DFT results

Within DFT (r2SCAN), MoSi (Cmcm) is found to have an E_above_hull of 100 meV per atom, a cohesive energy (E_coh) of 5.48 eV atom⁻¹, an electronic DOS g(EF) of 0.41 per eV per atom, an unrenormalised electronic heat capacity coefficient of 1.94 mJ/(mol K²) and a crystallographic density Dx of 7.34 g/cm3.
Mo3P (Pm-3n) was studied in PBEsol+DMFT, where its Sommerfeld coefficient γ equals 5.792 mJ/(mol K²). Experimentally, Mo3P (I-42m) has a Sommerfeld coefficient of 10.32 mJ/(mol K²) (by heat capacity, on a polycrystal).
MgTiCu2Ga2 (P-3m1) was studied in PBEsol+DMFT, where its Sommerfeld coefficient γ equals 5.394 mJ/(mol K²).
Within DFT (r2SCAN), Ti2Ni2Cu2InGa (P-4m2, no. 115) is found to have an E_above_hull of 14 meV per atom, a cohesive energy (E_coh) of 4.31 eV atom⁻¹, an electronic DOS g(EF) of 0.46 per eV per atom, an unrenormalised electronic heat capacity coefficient of 8.56 mJ/(mol K²) and a crystallographic density Dx of 8.02 g/cm3.
MgGaN (P4/nmm, no. 129) was studied in DFT (r2SCAN), where its isochoric molar heat capacity at 50 K equals 9.6 J/(mol K), its isochoric molar heat capacity at 100 K equals 27.6 J/(mol K), its isochoric molar heat capacity at 200 K equals 50.7 J/(mol K), its isochoric molar heat capacity at 298 K equals 60.9 J/(mol K), its isochoric molar heat capacity at 600 K equals 70.8 J/(mol K) and its isochoric molar heat capacity at 1000 K equals 73.2 J/(mol K).
Within r2SCAN+U, Ca2Fe9O13 (C2/m, no. 12) is found to have an E_above_hull of 27 meV per atom, an electronic DOS g(EF) of 0.14 per eV per atom, an unrenormalised electronic heat capacity coefficient of 7.7 mJ/(mol K²) and a crystallographic density Dx of 5.13 g/cm3.
YMgIr4 (F-43m, no. 216) was studied in DFT (r2SCAN), where its E_above_hull equals 16 meV per atom, its cohesive energy (E_coh) equals 6.31 eV atom⁻¹, its electronic DOS g(EF) equals 0.88 per eV per atom, its unrenormalised electronic heat capacity coefficient equals 12.42 mJ/(mol K²), its crystallographic density Dx equals 14.26 g/cm3 and its ΔEf with SOC equals -0.600 eV atom⁻¹.
Within PBEsol+DMFT, Co4Ni2Zn2C (P4/mmm, no. 123) is found to have a Sommerfeld coefficient γ of 111.06 mJ/(mol K²).
Within PET-OMAD-S (machine-learned potential), MgAg2SnS4 (I-4, no. 82) is found to have a lowest optical phonon frequency at Γ (imaginary shown as negative) of 38.65 1/cm, a mean linear thermal expansivity at room temperature of 5.392 ×10⁻⁶ K⁻¹, a Grüneisen parameter at room temperature of 0.565, a heat capacity at constant pressure (300 K) of 183.36 J/(mol K) and an entropy (298.15 K) of 280.80 J/(mol K).
Within PET-MAD, harmonic, on a structure that the potential relaxed and DFT didn't, CaB2TeO6 (P21/c, no. 14) is found to have a first phononic band gap edge ratio from a machine-learned interatomic potential (upper/lower, 1 when there is no gap) of 1.02, a zero-point energy from a machine-learned potential of 94.3 meV per atom and a harmonic lattice entropy at 298 K from ML force field phonons of 162 J/(mol K).
Ti2FeCoNi2GaAl (Pmm2, no. 25) (1 + 1 superlattice) was studied in PBEsol+DMFT, where its Sommerfeld coefficient γ equals 23.104 mJ/(mol K²).
Within DFT (r2SCAN), Y11Fe4In9 (Cmmm, no. 65) is found to have an E_above_hull of 98 meV per atom, a cohesive energy (E_coh) of 3.97 eV atom⁻¹, an electronic DOS g(EF) of 0.49 per eV per atom, an unrenormalised electronic heat capacity coefficient of 28.1 mJ/(mol K²) and a crystallographic density Dx of 6.40 g/cm3.
Within PBEsol+DMFT, Mg2TiAu3 (P4/mmm, no. 123) is found to have a Sommerfeld coefficient γ of 18.252 mJ/(mol K²).
1T-NbS2 (P-3m1) was studied in PBEsol+DMFT, where its Sommerfeld coefficient γ equals 5.253 mJ/(mol K²). When NbS2 (phase not stated) is measured, the Sommerfeld coefficient is 10.71 mJ/(mol K²).
α-quartz GeO2 (P3221, no. 154) was studied in DFT (PBEsol), where its lowest optical phonon frequency at Γ (imaginary shown as negative) equals 120.0 1/cm, its CTE perpendicular to c at room temperature equals 12.71 ×10⁻⁶ K⁻¹, its Grüneisen parameter at room temperature equals 0.449, its heat capacity at constant pressure (300 K) equals 53.64 J/(mol K) and its entropy (298.15 K) equals 59.13 J/(mol K). In the lab, it shows a heat capacity of 52.1 J/(mol K) (hexagonal) and a standard entropy of 55.29 J/(mol K) (298 K, low-temperature calorimetry). In the lab, GeO2 (rutile, P42/mnm) shows a Grüneisen parameter of 1.166 (293 K, thermal, from Hill average bulk modulus, ultrasonic pulse). In the lab, GeO2 (tetragonal, P42/mnm) shows a linear thermal expansion coefficient of 7.01 10⁻⁶/K (in the basal plane, 300 K).
IrCo3Te8 (C2/m, no. 12) was studied in PBEsol+DMFT, where its Sommerfeld coefficient γ equals 15.71 mJ/(mol K²).
Within DFT (r2SCAN), CaIrAs (I41md, no. 109) is found to have an E_above_hull of 27 meV per atom, a cohesive energy (E_coh) of 4.89 eV atom⁻¹, an electronic DOS g(EF) of 0.44 per eV per atom, an unrenormalised electronic heat capacity coefficient of 3.12 mJ/(mol K²), a crystallographic density Dx of 8.10 g/cm3 and a ΔEf with SOC of -0.849 eV atom⁻¹.
Ba2AuAl4Si3 (P-4m2, no. 115) was studied in DFT (r2SCAN), where its E_above_hull equals 90 meV per atom, its cohesive energy (E_coh) equals 3.96 eV atom⁻¹, its electronic DOS g(EF) equals 0.27 per eV per atom, its unrenormalised electronic heat capacity coefficient equals 6.5 mJ/(mol K²), its crystallographic density Dx equals 5.01 g/cm3 and its ΔEf with SOC equals -0.377 eV atom⁻¹.
Ba2LuBiO6 (R-3, no. 148) was studied in DFT (r2SCAN), where its isochoric molar heat capacity at 50 K equals 58 J/(mol K), its isochoric molar heat capacity at 100 K equals 122 J/(mol K), its isochoric molar heat capacity at 200 K equals 184 J/(mol K), its isochoric molar heat capacity at 298 K equals 212 J/(mol K), its isochoric molar heat capacity at 600 K equals 238 J/(mol K) and its isochoric molar heat capacity at 1000 K equals 245 J/(mol K).
MgRuP (P4/nmm, no. 129) was studied in DFT (r2SCAN), where its E_above_hull equals 51 meV per atom, its cohesive energy (E_coh) equals 4.44 eV atom⁻¹, its electronic DOS g(EF) equals 0.52 per eV per atom, its unrenormalised electronic heat capacity coefficient equals 3.63 mJ/(mol K²) and its crystallographic density Dx equals 5.55 g/cm3.
Within DFT (r2SCAN), LaPrMgPb (F-43m, no. 216) (remark: 4f levels left out) is found to have an E_above_hull of 110 meV per atom, an electronic DOS g(EF) of 0.63 per eV per atom, an unrenormalised electronic heat capacity coefficient of 5.96 mJ/(mol K²), a crystallographic density Dx of 6.89 g/cm3 and a ΔEf with SOC of -0.439 eV atom⁻¹.
AgMgGaF6 (P-31c, no. 163) was studied in DFT (r2SCAN), where its S_vib(50 K) equals 25.2 J/(mol K), its S_vib(100 K) equals 71.1 J/(mol K), its S_vib(200 K) equals 156.6 J/(mol K), its S_vib(298 K) equals 225.9 J/(mol K), its S_vib(600 K) equals 368.1 J/(mol K) and its S_vib(1000 K) equals 478.8 J/(mol K).
Ti2Co4GaAl (P4/mmm, no. 123) (P4/mmm order with 100% unlike pairs) was studied in PBEsol+DMFT, where its Sommerfeld coefficient γ equals 36.720 mJ/(mol K²).
Within DFT (r2SCAN), amorphous Zr73W27 (remark: a learned potential made the glass) is found to have an electronic DOS g(EF) of 1 per eV per atom and an unrenormalised electronic heat capacity coefficient of 3.0 ×10⁻⁴ k_B/K per atom.
Within DFT (r2SCAN), CoPd2Ag (R-3m, no. 166) is found to have an E_above_hull of 78 meV per atom, a cohesive energy (E_coh) of 3.92 eV atom⁻¹, an electronic DOS g(EF) of 0.79 per eV per atom, an unrenormalised electronic heat capacity coefficient of 7.40 mJ/(mol K²) and a crystallographic density Dx of 10.75 g/cm3.
Na2CaUTe4 (P2/m, no. 10) was studied in r2SCAN+rVV10, where its E_above_hull equals 10 meV per atom, its cohesive energy (E_coh) equals 3.88 eV atom⁻¹, its electronic DOS g(EF) equals 0.27 per eV per atom, its unrenormalised electronic heat capacity coefficient equals 5.12 mJ/(mol K²), its crystallographic density Dx equals 5.43 g/cm3 and its ΔEf with SOC equals -1.312 eV atom⁻¹.
In3Te (P63/mmc) was studied in r2SCAN+rVV10, where its E_above_hull equals 169 meV per atom, its cohesive energy (E_coh) equals 2.66 eV atom⁻¹, its electronic DOS g(EF) equals 0.38 per eV per atom, its unrenormalised electronic heat capacity coefficient equals 3.60 mJ/(mol K²), its crystallographic density Dx equals 6.84 g/cm3 and its ΔEf with SOC equals -0.047 eV atom⁻¹.
Within PBEsol+DMFT, Fe2Se3 (R-3c) is found to have a Sommerfeld coefficient γ of 7.060 mJ/(mol K²).
A (110) slab of MgNbZn2 (P4/mmm, no. 123) (4.1 Å film) was studied in PBEsol+DMFT, where its Sommerfeld coefficient γ equals 5.724 mJ/(mol K²).
Within DFT (r2SCAN), YCo2BP (I4mm, no. 107) is found to have an E_above_hull of 100 meV per atom, a cohesive energy (E_coh) of 5.39 eV atom⁻¹, an electronic DOS g(EF) of 0.39 per eV per atom, an unrenormalised electronic heat capacity coefficient of 4.65 mJ/(mol K²) and a crystallographic density Dx of 6.48 g/cm3.
W2Fe3As (P63/mmc, no. 194) was studied in PBEsol+DMFT, where its Sommerfeld coefficient γ equals 43.014 mJ/(mol K²).
Within DFT (r2SCAN), Ba2ZnN2 (I4/mmm) is found to have an isochoric molar heat capacity at 50 K of 44.0 J/(mol K), an isochoric molar heat capacity at 100 K of 77.5 J/(mol K), an isochoric molar heat capacity at 200 K of 101.0 J/(mol K), an isochoric molar heat capacity at 298 K of 110.5 J/(mol K), an isochoric molar heat capacity at 600 K of 120.5 J/(mol K) and an isochoric molar heat capacity at 1000 K of 123.0 J/(mol K).